| compound | symmetry | system | method | remark | result | expt. |
|---|---|---|---|---|---|---|
| triclinic C$_{11}$H$_{12}$AgBrN$_2$ | #2 | - | r2SCAN+rVV10 | - | bulk over shear modulus 2.19; longitudinal sound speed 3.18 km/s; transverse sound speed 1.70 km/s; mean sound speed 1.89 km/s; Debye temperature 261 K; minimum lattice thermal conductivity 0.79 W/(m K) | - |
| Si_Ga substitutional defect at the TiN(111)/GaN(10$\bar{1}$0) heterointerface | - | at a coverage of 3.03 × 10¹⁴ atoms cm⁻² | DFT-HSE06 | another sort of site lies lower; the reference site may not be converged; a lone dopant may differ; an idealized interface; the same calculation in r2SCAN failed its lab check on Si and Ge | segregation energy (from the interior of GaN) -2.23 eV | - |
| CuAl2 | I4/mmm | - | DFT-r2SCAN | - | bulk modulus 111 GPa | CuAl2 (I4/mcm): bulk modulus 113.4 GPa (4.2 K, ultrasonic pulse-echo) |
| monoclinic InPt$_2$Ba$_2$ | #15 | - | DFT-r2SCAN | - | mean Bader basin volume (Ba) 26.7 Å³; mean Bader basin volume (Pt) 28.9 Å³; mean Bader basin volume (In) 27.0 Å³ | - |
| La2ZnN2 | I4/mmm | - | DFT-r2SCAN | - | mean Bader charge (La) 1.64 e; mean Bader charge (Zn) 0.02 e; mean Bader charge (N) -1.66 e | - |
| rhombohedral Rb$_3$TeO$_3$F$_3$ | #146 | - | DFT-HSE06 | - | computed least direct gap 4.67 eV; computed band gap with spin-orbit coupling 4.67 eV; computed least direct gap with spin-orbit coupling 4.67 eV | - |
| tetragonal AuNbZr$_2$ | #123 | - | DFT-r2SCAN | - | shear modulus 38.0 GPa; Young's modulus 104 GPa; Poisson ratio 0.37; density 9.82 g/cm³; hydrostatic bulk modulus 132 GPa; universal anisotropy index 1.3 | - |
| monoclinic Sn$_2$La$_5$O$_{12}$ | #12 | - | DFT-PBEsol | - | formation energy -2.85 eV/atom | - |
| orthorhombic ZnCoLu | #74 | - | DFT-PBEsol | - | density of states within about 0.2 eV of the Fermi level 0.649 states/eV per atom; shear modulus (Hill average) 55.80 GPa; Young's modulus (Hill average) 145.2 GPa; Poisson's ratio (Hill average) 0.301; longitudinal speed of sound in a polycrystal 4.251 km/s; transverse speed of sound in a polycrystal 2.268 km/s | - |
| trigonal HfIn$_2$F$_6$ | #164 | - | r2SCAN and r2SCAN+rVV10 | - | highest polar longitudinal frequency 546 cm-1 | - |
| hexagonal CdSrSi | #194 | in the unit cell of SrAgSi | PET-MAD-S 1.6 (machine-learned potential) | - | lowest optical phonon at the zone centre (negative if imaginary) 66.83 cm⁻¹ | - |
| tetragonal PtCs$_2$Br$_2$F$_4$ | #139 | - | r2SCAN+rVV10 | - | quadrupole coupling size (Br) 414 MHz; highest NQR line (Br) 207 MHz; field gradient Vzz (F) 21.0 ×10²¹ V/m²; field gradient's asymmetry (F) 0.08 | - |
| monoclinic InWOBr$_4$ | #12 | - | optB88-vdW | - | density of states within about 0.2 eV of the Fermi level 0.823 states/eV per atom | - |
| MgBeAl3B7 | P-6m2 | - | DFT-r2SCAN | - | magnetic moment 0.00 μB/atom | - |
| rhombohedral Na$_2$KSbF$_6$ | #146 | - | DFT-r2SCAN | - | hole mass (in the ab plane) 9.9 m_e; hole mass (along c) 5.7 m_e | - |
| C14 HfAl2 | P63/mmc | (10-11) surface | DFT-r2SCAN | - | surface energy 1.84 J/m2 | - |
| La2InRhO6 | P21/c | - | DFT-r2SCAN | - | field gradient Vzz (La) -12.1 ×10²¹ V/m²; field gradient's asymmetry (La) 0.08; quadrupole coupling size (La) 60.3 MHz; highest NQR line (La) 12.9 MHz; field gradient Vzz (In) -1.56 ×10²¹ V/m²; field gradient's asymmetry (In) 0.38 | - |
| α-W$_2$HfO$_8$ | - | hole carriers | r2SCAN+SOC | The holes are so heavy that they may hop rather than move in bands, which the calculation assumes | Seebeck coefficient at 600 K (doping 1e+18 per cm³) 799 μV/K; Seebeck coefficient at 600 K (doping 1e+19 per cm³) 601 μV/K; Seebeck coefficient at 600 K (doping 1e+20 per cm³) 402 μV/K; Seebeck coefficient at 600 K (doping 1e+21 per cm³) 201 μV/K | - |
| Cs3MnO3 | P-1 | - | PBEsol+U | - | strongest infrared line 483 cm-1; strongest infrared line's intensity 1064 km/mol; total infrared intensity 3297 km/mol; highest polar longitudinal frequency 599 cm-1 | - |
| orthorhombic Pd$_2$ScY | #71 | - | PET-OMAD-S (machine-learned potential) | - | shear modulus (Hill average) 25.47 GPa; Young's modulus (Hill average) 70.43 GPa; elastic constant C11 134.8 GPa; elastic constant C12 82.89 GPa; elastic constant C44 25.15 GPa; Poisson's ratio (Hill average) 0.383 | - |
| NaCa2IO6 | P21/c | interstitial O | r2SCAN with HSE06 band edges | - | unpaired electrons (charge +2) 0.00; unpaired electrons (charge +1) 1; unpaired electrons (charge 0) 0.00; unpaired electrons (charge -1) 1; unpaired electrons (charge -2) 0.00 | - |
| monoclinic Sc$_5$SiTe$_5$ | #12 | - | r2SCAN+rVV10 | - | computed band gap with spin-orbit coupling 0.00 eV | - |
| trigonal MgBa$_2$F$_6$ | #164 | (10$\bar{1}$0) slab, 19.9 Å thick layer | DFT-PBEsol | - | surface energy 0.62 J/m2 | - |
| chalcopyrite BeSiN2 | I-42d | interstitial Si, in the growth that favours it most | r2SCAN with HSE06 band edges | - | formation energy with Fermi level at valence band top (charge +1) 6.35 eV; formation energy with Fermi level at valence band top (charge 0) 10.69 eV | - |